{"compound": "lead pyroantimonate", "space_group": "Imma, #74", "method": "LDA", "electron band mass [m0]": 0.75}
{"compound": "MgGaTeI₂", "space_group": "R3m, #160", "method": "r2SCAN+rVV10", "modulus of elasticity in shear [GPa]": 13, "Young's modulus of elasticity [GPa]": 32}
{"compound": "Y₅P₄Se", "space_group": "C2/m, #12", "method": "r2SCAN", "density of states at the Fermi level [per eV per atom]": 0.18}
{"compound": "ramsdellite TiO2", "space_group": "Pnma", "system": "at 10 GPa", "method": "GFN1-xTB (tight binding)", "V/N [Å³ per atom]": 9.1, "experimental value": "TiO2 (Pnma) at ambient pressure: volume 11.43 Å³/atom (diffraction)"}
{"compound": "Sr₂GaNbO₆", "space_group": "Fm3̄m, #225", "method": "N12", "formation energy [eV atom⁻¹]": -2.68}
{"compound": "Ga₂SbSe₄", "space_group": "P4/nnc, #126", "system": "bromine atom occupying a selenium lattice site (Br_{Se})", "method": "r2SCAN+rVV10 with HSE06 band edges", "transition level (1+/3−) above Ev [eV]": 1.70, "transition level (1+/3−) below Ec [eV]": 0.79}
{"compound": "Zr₄FeCoP₂", "space_group": "Pm, #6", "method": "r2SCAN", "elastic stiffness C44 [GPa]": 104, "elastic stiffness C55 [GPa]": 82.1, "elastic stiffness C66 [GPa]": 98.7, "elastic stiffness C15 [GPa]": -4.9, "elastic stiffness C25 [GPa]": 6.8, "elastic stiffness C35 [GPa]": -9.1}
{"compound": "LaTiTaO₆", "space_group": "C2, #5", "method": "r2SCAN", "maximum e33 over all directions [C/m²]": 0.15, "maximum d33 over all directions [pC/N]": 1.4, "largest shear piezoelectric strain coefficient [pC/N]": 2.4, "hydrostatic charge coefficient dh (absolute value) [pC/N]": 0.2, "maximum longitudinal g coefficient [mV m/N]": 5.2, "largest squared electromechanical coupling coefficient for thickness vibration [%]": 0.0}
{"compound": "AlSnO₂(BO₃)", "space_group": "Cmc2₁, #36", "method": "HSE06", "calculated Eg (direct) [eV]": 4.30, "calculated E_gap with SO coupling [eV]": 4.26}
{"compound": "Li₆MgCl₈ Suzuki phase", "method": "HSE06", "calculated electronic band gap [eV]": 7.50}
{"compound": "La₂NiPt₃Ge₄", "space_group": "P4̄m2, #115", "method": "r2SCAN", "Ni–Ge nearest-neighbor distance [Å]": 2.50, "Pt–Ge nearest-neighbor distance [Å]": 2.50, "La–Ni nearest-neighbor distance [Å]": 3.31}
{"compound": "Gd₂Ru₂Ir₃B₄", "space_group": "Fmmm, #69", "method": "r2SCAN", "principal EFG component Vzz at the Gd site [×10²¹ V/m²]": -17.6, "asymmetry parameter of the electric field gradient at Gd": 0.93, "magnitude of the Gd quadrupole coupling constant [MHz]": 539, "highest-frequency Gd NQR line [MHz]": 306, "principal EFG component Vzz at the Ru site [×10²¹ V/m²]": 6.60, "asymmetry parameter of the electric field gradient at Ru": 0.51}
{"compound": "La2CuRhO6", "space_group": "R-3", "method": "r2SCAN", "elastic stiffness C11 [GPa]": 273, "elastic stiffness C12 [GPa]": 153, "elastic stiffness C13 [GPa]": 123, "elastic stiffness C33 [GPa]": 248, "elastic stiffness C44 [GPa]": 59.1, "elastic stiffness C14 [GPa]": 3.8}
{"compound": "Cu₂MoO₅", "space_group": "C2/m, #12", "method": "r2SCAN shifted to the HSE06 gap", "refractive index at 589 nm at 10° to the c axis": 2.19, "refractive index n along [010] at λ = 589 nm": 2.26, "principal refractive index at 589 nm (41° from a)": 2.27}
{"compound": "KSeO2Cl", "space_group": "P21/m", "method": "r2SCAN", "mean Bader basin volume V_Bader of K [Å³]": 21.5, "mean Bader basin volume V_Bader of Se [Å³]": 17.6, "mean Bader basin volume V_Bader of Cl [Å³]": 31.6, "mean Bader basin volume V_Bader of O [Å³]": 19.7}
{"compound": "C₃₆H₃₆N₂Si₂", "space_group": "P1̄, #2", "method": "r2SCAN+rVV10", "modulus of elasticity in shear [GPa]": 3.7, "Young's modulus of elasticity [GPa]": 10.0, "transverse contraction ratio": 0.36, "density [g/cc]": 1.23, "bulk modulus of elasticity [GPa]": 10.1, "elastic anisotropy index Aᵁ": 6.1}
{"compound": "WTc₂O₇", "space_group": "I4̄m2, #119", "method": "SCAN", "formation energy [eV atom⁻¹]": -1.67}
{"compound": "V₃MoMn₄", "space_group": "Pmmm, #47", "method": "r2SCAN", "magnetic moment [μB per atom]": 0.24}
{"compound": "Mg2WN3", "space_group": "C2/c", "method": "a learned potential, on a structure that the potential relaxed and DFT didn't", "volume of the MLFF-optimized structure without DFT optimization [Å³ per atom]": 9.80, "E_f (MLIP energy and geometry, not DFT-relaxed) [eV atom⁻¹]": -0.770, "MLIP energy above competing phases (MLIP-relaxed structure, no DFT relaxation) [meV per atom]": 176}
{"compound": "BaCr2ReO6", "space_group": "P6322", "method": "r2SCAN with spin-orbit coupling in second variation", "μ_orb of the most magnetic atom (r2SCAN) [μ_B]": -0.026}
{"compound": "glassy (ZnO)₀.₇₇₂(In₂O₃)₀.₁₇(SiO₂)₀.₀₅₈", "method": "r2SCAN+rVV10", "remark": "a learned potential made the glass; this method failed its lab check; its conductivities tend to be low", "Allen-Feldman thermal conductivity at 600 K [W/(m·K)]": 0.809}
{"compound": "Sr7CaPt2O12", "space_group": "R32", "method": "r2SCAN", "bulk modulus B [GPa]": 109}
{"compound": "CuO₂F", "space_group": "C222₁, #20", "system": "under biaxial strain of -2% in the (001) plane", "method": "PBEsol+DMFT", "largest screened d-shell local moment in the paramagnetic phase [μ_B]": 0.108, "highest instantaneous on-site magnetic moment of the d electrons [μ_B]": 0.919, "quasiparticle mass enhancement": 1.462}
{"compound": "Pt₇Al₃", "space_group": "C2/m, #12", "method": "r2SCAN", "Pt–Al nearest-neighbor distance [Å]": 2.54}